Calculated properties

Q: What does r2SCAN give for As1 Mg1 Pd3 (C2/m)?
A: The Im ε<sub>inter</sub> at ħω = 0.5 eV is 68, the Im ε<sub>inter</sub> at ħω = 0.75 eV is 50, the Im ε<sub>inter</sub> at ħω = 1 eV is 37, the Im ε<sub>inter</sub> at ħω = 1.25 eV is 33, the Im ε<sub>inter</sub> at ħω = 1.5 eV is 30 and the Im ε<sub>inter</sub> at ħω = 2 eV is 19.

Task: estimate the r2SCAN result for W3Mo8 (C2/m).
Answer: C11 492 GPa, C12 174 GPa, C13 190 GPa, C22 508 GPa, C23 175 GPa and C33 492 GPa

Q: What does r2SCAN give for Ag4 Ge2 Sr3 (C2/m)?
A: The number of electrons in occupied 4d states per Ag atom is 9.9, the mean energy of the filled silver 4d states measured from the Fermi level is -4.83 eV, the number of electrons in occupied 4s states per Ge atom is 1.7, the mean energy of the filled germanium 4s states measured from the Fermi level is -8.06 eV, the number of electrons in occupied 4p states per Ge atom is 3.8 and the mean energy of the filled germanium 4p states measured from the Fermi level is -1.61 eV.

Task: estimate the HSE06 result for Ag3 Cu5 (Cmmm).
Answer: D(E) averaged from about 0.4 eV below to about 0.4 eV above E<sub>F</sub> 0.239 states/eV per atom and highest Γ-point phonon frequency of the simulation cell 198.7 cm-1

Task: estimate the r2SCAN result for La2Pd5 (Cccm).
Answer: La 5d projected DOS at the Fermi level (states/eV per La atom) 0.45, La 4f projected DOS at the Fermi level (states/eV per La atom) 0.034 and Pd 4d projected DOS at the Fermi level (states/eV per Pd atom) 0.10

Task: estimate the r2SCAN result for a (10-10)-oriented surface of Os1 Ru3 Si4 (R3) (remark: may be polar).
Answer: specific surface energy 2.53 J/m²

In the lab, C10H2CuF12O4 (P-1) shows a = 5.53, b = 6.038, c = 11.266 Å (248 K, X-ray diffraction, on the paper's own axes).
Task: estimate the r²SCAN+D3(BJ) result for C<sub>10</sub>H<sub>2</sub>CuF<sub>12</sub>O<sub>4</sub> (P-1) (at 2 GPa).
Answer: lattice constant a 4.844 Å, mass density 2.668 g/cm³, average nearest-neighbor distance ⟨d<sub>NN</sub>⟩ 1.298 Å, distance from carbon to the closest atom in its first coordination shell 1.073 Å and d<sub>max</sub> from C to its first coordination shell 1.533 Å

Q: What does r2SCAN give for B1 Hf3 Se3 (P2<sub>1</sub>/m)?
A: The EFG V<sub>zz</sub> (B) is -0.08 ×10²¹ V/m², the EFG asymmetry parameter η at the B site is 0.20, the size of the B NMR quadrupolar coupling C<sub>Q</sub> is 0.081 MHz and the highest nuclear quadrupole resonance frequency of boron is 0.041 MHz.

Q: What does r2SCAN give for BaMgTe2O7 (Ama2) (at 600 K)?
A: The frequency at which the normalised accumulated lattice thermal conductivity for 100 nm crystallites reaches 50% is 65 cm-1 and the frequency at which the normalised accumulated lattice thermal conductivity for 100 nm crystallites reaches 90% is 318 cm-1.

Task: estimate the r²SCAN+rVV10 result for arsenic monosulfide (C2/m).
Answer: electron band mass 0.34 m_0

Q: What does r²SCAN shifted to the HSE06 gap give for Ge1 Hg1 Na2 O4 (Pmn2<sub>1</sub>)?
A: The refractive index in the long-wavelength limit is 1.82, the electronic part of the relative permittivity (ε<sub>el</sub>) is 3.33, the n(589 nm) is 1.90, the optical anisotropy Δn in the long-wavelength limit is 0.095, the optical birefringence at 589 nm is 0.121 and the Abbe's number is 14.

Q: What does HSE06 give for Ba4 O5 Pb1 (I4) (ε<sub>biax</sub> = +3% in the (001) plane)?
A: The calculated E<sub>gap</sub> is 3.53 eV.

Q: What does r2SCAN give for Ag1 Nb3 Se6 (P6<sub>3</sub>/mcm)?
A: The volume is 22.6 Å^3/atom.

Q: What does r2SCAN give for Au3 Pd4 Y1 (Pmma)?
A: The mean imaginary part of the interband dielectric function from 800 to 2500 nm is 33.

Task: estimate the MS2 result for CsBrCl2 (R-3m).
Answer: electron band mass 1.12 m_0

Q: What does r²SCAN+rVV10 give for amorphous (B<sub>2</sub>O<sub>3</sub>)<sub>0.394</sub>(SiO<sub>2</sub>)<sub>0.333</sub>(Al<sub>2</sub>O<sub>3</sub>)<sub>0.121</sub>(ZnO)<sub>0.152</sub> (remark: a learned potential made the glass)?
A: The longitudinal sound velocity is 4.90 km/s and the transverse sound velocity v<sub>t</sub> is 2.92 km/s.